First-principles data

When O-site N (N_O) in forsterite (dimagnesium silicate) (Pnma) (direct coordinates 0.41 0.25 0.27, Wyckoff symbol 4c) is calculated with r²SCAN with HSE06 band edges, the donor level (1+/0) above E_v is 1.08 eV, the donor level (1+/0) below E_c is 5.61 eV, the acceptor level (0/1-) above E_v is 2.87 eV and the acceptor level (0/1-) below E_c is 3.83 eV.
When rhombohedral K6OBr4 (R-3c) is calculated with r²SCAN+rVV10, the calculated bandgap energy is 2.16 eV.
When ScMgGa2 (P4/mmm) is calculated with DFT-r2SCAN, the atomic volume is 17.9 Å^3/atom.
When orthorhombic copper technetium oxide CuTcO4 (Cmcm) is calculated with DFT-r2SCAN, the K/μ is 2.06, the longitudinal wave speed c_L is 3.85 km/s, the transverse acoustic velocity is 2.09 km/s, the Debye sound velocity v_D is 2.33 km/s, the Debye temp. is 295 K and the amorphous limit of the lattice thermal conductivity is 0.81 W/m·K.
We ran r²SCAN+rVV10 on triclinic C20H36N4O10 (P-1) and found that its m_e* along b is 3.4 mₑ and its conduction-band effective mass 8° off the bc-plane normal is 13 mₑ.
When conduction-band electrons in triclinic C16H14CdN6S4 (P-1) is calculated with HSE06 + spin-orbit coupling (remark: The electrons are so heavy that they may hop rather than move in bands, which the calculation assumes), the peak thermoelectric power factor per relaxation time at 300 K is 3.6 ×10¹⁰ W/(m K² s), the peak thermoelectric power factor per relaxation time at 600 K is 2.3 ×10¹⁰ W/(m K² s) and the peak thermoelectric power factor per relaxation time at 900 K is 1.7 ×10¹⁰ W/(m K² s).
We ran r²SCAN+rVV10 on Cu(001) on CaO(110) (rock salt structure) (remark: this method failed a lab check: a work of adhesion's change between two substrates) and found that its separation work is 1.66 J/m^2, its min(W_sep, 2γ_metal) is 1.66 J/m^2 and its Young–Dupré contact angle is 100 deg.
When monoclinic lithium silver plutonium sulfide LiAgPuS3 (P2_1/m) is calculated with DFT-r2SCAN, the net magnetization is 0.00 μB/atom.
We ran DFT-r2SCAN on rhombohedral intermetallic Li6Pt2Cu (R-3m) and found that its Pt 5d contribution to N(E_F) in states per eV per Pt atom is 0.18 and its Cu 3d contribution to N(E_F) in states per eV per Cu atom is 0.091.
We ran r²SCAN+rVV10 with HSE06 band edges on a face-centered cubic Al (100) contact on cubic Mg3NF3 (100) (remark: this method failed a lab check: a barrier's change between two metals on one substrate) and found that its φ_Bn is 1.92 eV and its φ_Bp is 3.56 eV.
When monoclinic Y6Si2BiSe3 (C2/m) is calculated with r²SCAN+rVV10, the width of the photon-energy range with hyperbolic dispersion is 0.00 eV and the mean ε2 over 800–2500 nm (interband only, no Drude term) is 5.2.
We ran DFT-HSE06 on orthorhombic Li2SiO3 (dilithium metasilicate) (Cmc2_1) and found that its calculated bandgap energy is 7.23 eV.
When a neutral Te vacancy (site 3 of 3) in Ba2GaTe4 (P21/m) (28-atom cell) is calculated with DFT-r2SCAN (remark: doubtful), the N(E) within ~0.4 eV of E_F is 0.009 states/eV per atom.
When rhombohedral zirconium bismuth phosphide Zr2BiP (R3m) is calculated with DFT-r2SCAN, the rigidity modulus is 67.1 GPa, the modulus of elasticity in tension is 168 GPa, the Poisson's ratio is 0.25, the crystal density is 7.96 g/cm^3, the bulk modulus is 112 GPa and the universal anisotropy factor A_U is 0.54.
When monoclinic chromium uranium selenide CrU2Se6 (P2_1/c) is calculated with DFT-r2SCAN, the Fermi-level DOS including spin-orbit effects is 0.47 per eV per atom.
When monoclinic iron vanadium oxide FeV2O6 (C2/m) is calculated with r²SCAN+U, the calculated bandgap volume deformation potential α_V is 0.98 eV and the logarithmic volume derivative of the magnetic moment is 0.01.
When SrMnAl4 (Pmma) is calculated with DFT-r2SCAN, the rigidity modulus is 43.1 GPa, the modulus of elasticity in tension is 102 GPa, the Poisson's ratio is 0.19, the crystal density is 3.51 g/cm^3, the bulk modulus is 51.4 GPa and the universal anisotropy factor A_U is 0.80.
We ran r²SCAN+rVV10 on the (010) surface of SiC2H3F3 (Pma2) and found that its E_surf is 0.09 J/m^2.
We ran DFT-r2SCAN on orthorhombic calcium zinc arsenide Ca2ZnAs2 (Cmc2_1) (at 600 kelvin) and found that its κ_L is 1.3 W/m·K, its lattice thermal conductivity without isotope scattering is 1.3 W/m·K, its lattice thermal conductivity including grain-boundary scattering (100 nm grains) is 1.1 W/m·K, its lattice heat diffusivity is 0.76 mm²/s, its constant-volume volumetric heat capacity ρc_v is 1.72 MJ/(m³ K) and its heat-capacity-weighted anharmonic phonon linewidth as a percentage of frequency is 4.0.
We ran mBEEF on monoclinic intermetallic AgPtCu2 (P2/c) (2/2 superlattice) and found that its N(E) within ~0.4 eV of E_F is 0.369 states/eV per atom.
When tetragonal strontium gold silicide SrAu2Si2(001) (I4/mmm) (a half-occupied layer of Sr termination above Si) is calculated with DFT-r2SCAN, the vacuum work function is 2.52 eV.
When Ag3NbS2TeSe (Cm) (+2% biaxial strain in the (001) plane) is calculated with vdW-DF3-opt1, the atomic volume is 28.5 Å^3/atom.
Measurements on CdIn2S4 (Fd-3m) find a band gap of 2.3 eV (thiospinel, powder, UV-vis/NIR diffuse reflectance). We ran an optimally tuned hybrid with spin-orbit coupling on cubic CdIn2S4 (cadmium thioindate) (Fd-3m) (geometry optimized with r2SCAN) and found that its calculated bandgap energy is 2.47 eV.
When the β-TeO3 (01-12)/monoclinic BiVO4 (010) heterojunction is calculated with r²SCAN+rVV10 with HSE06 band edges, the hole barrier from TeO3 into BiVO4 is -1.15 eV and the electron barrier from BiVO4 into TeO3 is -1.14 eV.
We ran WC on tetragonal BeCdGe2As4 (I-4) (remark: doubtful: the gap is so narrow that the bands may be inverted) and found that its orientationally averaged effective hole mass (harmonic average) is 0.067 mₑ.
When Zn-site Fe (Fe_Zn) in tetragonal cadmium zinc selenide CdZn4Se5 (I-4m2) (Wyckoff position 4e (0, 0, 0.39), at the chemical potential limit most favorable to the defect) is calculated with r²SCAN with HSE06 band edges, the ΔE_f(q = +1) with the Fermi energy at the VBM is -0.46 eV, the ΔE_f(q = 0) with the Fermi energy at the VBM is 0.29 eV and the ΔE_f(q = -1) with the Fermi energy at the VBM is 2.65 eV.
We ran DFT-r2SCAN on monoclinic barium yttrium fluoride BaYF5(001) (C2/c) (F termination above F and BaYF) and found that its E_surf is 0.68 J/m^2.
We ran HSE06+BSE on monoclinic AsOF (P2_1) ((010) biaxial strain, ε_∥ = +1%, ε_⊥ = 0) and found that its electron–hole binding energy of the lowest direct excitonic state is 1.281 eV, its optical gap (lowest bright exciton) is 4.367 eV and its index of refraction at 589 nm (excitons included) is 1.940.
We ran DFT-HSE06 on rhombohedral strontium copper germanide SrCuGe2 (R-3m) and found that its N(E) within ~0.2 eV of E_F is 0.253 states/eV per atom and its mean magnitude of the group velocity on the Fermi surface is 8.402 10⁵ m/s.
When monoclinic intermetallic Sr2MgZn2 (C2/c) is calculated with DFT-r2SCAN, the Im ε_inter at ħω = 3 eV is 3.3 and the Im ε_inter at ħω = 5 eV is 2.8.
We ran DFT-r2SCAN on tetragonal CuAlGeS4 (I-4) and found that its principal EFG component V_zz at the S site is 13.1 ×10²¹ V/m², its quadrupole asymmetry parameter for sulfur is 0.76, its size of the S NMR quadrupolar coupling C_Q is 22.0 MHz and its highest zero-field quadrupole resonance frequency of the S nuclei is 12.0 MHz.
When trigonal iridium silicide Ir3Si2 (P-3m1) is calculated with DFT-r2SCAN, the atomic volume is 14.1 Å^3/atom.